compound & symmetry & system & functional & remark & result & expt. \\
\hline
rocksalt lead selenide & Fm$\bar{3}$m, no. 225 & Lu at the Pb position (Lu$_{Pb}$), 6.25% Lu substitution & hybrid DFT (HSE06) & - & theoretical max. energy gap near E$_{F}$ 0.919 eV; theoretical HOMO-LUMO gap 0.000 eV & undoped PbSe (Fm-3m): band gap 0.26 eV (295 K, optical absorption edge) \\
BaPd$_{3}$Si$_{2}$ & P6/mmm, no. 191 & - & DFT (r2SCAN) & - & reflectance dip wavelength 420 nm; reflectance at the dip minimum 31 % & - \\
Ba$_{2}$Au$_{3}$Ga & Fmmm, no. 69 & - & DFT (r2SCAN) & - & ε$_{1}$ at 633 nm -5.9; ε″(633 nm) 13 & - \\
YFeIrSi$_{2}$ & I$\bar{4}$m2, no. 119 & - & DFT (r2SCAN) & - & total DOS at the Fermi energy calculated with SOC 0.48 per eV per atom; cohesive energy per atom with spin-orbit coupling (SOC) 5.73 eV/atom & - \\
Ca$_{4}$Bi$_{6}$O$_{13}$ & Amm2, no. 38 & - & DFT (r2SCAN) & - & energy above the convex hull 4 meV per atom; cohesive energy E$_{c}$ 4.55 eV/atom; ρ 7.18 g/cc; formation enthalpy with spin-orbit coupling -1.885 eV/atom & - \\
Cu2HgGeSeS3 & Cm & - & hybrid DFT (HSE06) & - & theoretical bandgap 0.9 eV & - \\
BaFeF$_{6}$ & I4/mmm, no. 139 & - & r2SCAN + SOC & - & net spin magnetization 0.27 T & - \\
Cu3TaTe4 & P-43m & - & the RPA on formation and cohesion (on r2SCAN's orbitals) & - & E$_{coh}$ (RPA) 3.68 eV/atom; RPA energy of formation ΔE$_{f}$ -0.34 eV/atom & - \\
FeNi$_{2}$Zn & P4/mmm, no. 123 & - & DFT (r2SCAN) & - & net magnetization 0.99 T; electron spin polarisation at ε$_{F}$ -43 % & - \\
MnNiAl$_{2}$ & P4/mmm, no. 123 & - & DFT (r2SCAN) & - & formation energy -0.5 eV/atom & - \\
ZrMo$_{2}$O$_{8}$ (zirconium molybdate) & P$\bar{3}$m1, no. 164 & (0001)-oriented surface, O termination above Mo, from the bulk band edges & hybrid DFT (HSE06) & - & surface ionization potential (IP) 9.9 eV & - \\
Ho/4H-SiC(000$\bar{1}$) contact & - & - & DFT (r2SCAN) & - & interfacial energy 0.78 J m⁻² & - \\
Mn2ZrF8 & C2/m & - & r2SCAN+U & - & V$_{zz}$(Mn) -3.01 ×10²¹ V/m²; η$_{Q}$(Mn) 0.94; modulus of the manganese nuclear quadrupole coupling e²Qq/h 24.0 MHz; maximum manganese nuclear quadrupole resonance (NQR) frequency 6.42 MHz; V$_{zz}$(Zr) 7.14 ×10²¹ V/m²; η$_{Q}$(Zr) 0.26 & - \\
In2Se3 & Cc & N on Se's site, site 4a at 0.14 0.27 0.9 & r2SCAN+rVV10 with HSE06 band edges & further charges may be stable & E$_{ZPL}$ (electron capture, initial charge 0) 1.10 eV; d$_{FC}$ (electron capture, initial charge state 0) 0.41 eV; ⟨ħω⟩ (e⁻ capture, initial q = 0) 22 meV; lower-bound Huang-Rhys factor for capture of an electron by the defect with charge 0 18.9; classical barrier height E$_{b}$ for radiationless electron capture at defect charge 0 0.29 eV; luminescence band maximum for radiative capture of an electron by the defect with charge 0 0.69 eV & - \\
Sc4InC2S & P-6m2 & (11-20) surface, 6.7 Å film & DFT-LDA & - & DOS within ~0.2 eV of E$_{F}$ 0.324 states/eV per atom & - \\
TiVO$_{4}$ & P2$_{1}$/c, no. 14 & - & r2SCAN+U & - & incompressibility 250 GPa & - \\
ZnCoP$_{2}$O$_{7}$ & P2$_{1}$/c, no. 14 & (010)-oriented surface, Zn termination above Co, from the bulk band edges & r2SCAN+U & - & E$_{vac}$ − E$_{CBM}$ 3.0 eV & - \\
Zr$_{2}$Si/Si(111) contact, with B segregated at the interface & - & - & DFT (r2SCAN) & - & interfacial energy 0.76 J m⁻² & - \\
GaAl$_{4}$BN$_{6}$ & Cm, no. 8 & - & DFT (PBEsol) & - & formation energy -1.2 eV/atom & - \\
hexagonal cadmium selenide & - & Cd-site vacancy (V$_{Cd}$), in the growth regime where the defect forms most readily & r2SCAN+rVV10 with HSE06 band edges & further charges may be stable & formation energy at the VBM for charge state +2 1.58 eV; formation energy at the VBM for charge state 0 2.32 eV; formation energy at the VBM for charge state -1 2.59 eV; formation energy at the VBM for charge state -2 3.43 eV & - \\
HfTiN & Cmmm & (021) surface & DFT (r2SCAN) & - & work function 4.1 eV & - \\
NaLiSi2O5·2H2O & C2/c & - & DFT (r2SCAN) & - & u$_{rms}$(O) along a at 298 K 0.105 Å; rms displacement u$_{rms}$ of O along [010] at T = 298 K 0.117 Å; root mean square atomic displacement (O, ∥ c, 298 K) 0.109 Å & - \\
Cu2ZnSiTe2S2 & C2 & (001) surface, ending in half a plane of Zn over Te & DFT (r2SCAN) & - & surface energy per unit area 0.5 J m⁻² & - \\
V4W5Mo2 & C2/m & - & DFT (r2SCAN) & - & partial DOS of V 3d states at E$_{F}$ per eV and V atom 0.63; partial DOS of W 5d states at E$_{F}$ per eV and W atom 0.27; partial DOS of Mo 4d states at E$_{F}$ per eV and Mo atom 0.29 & - \\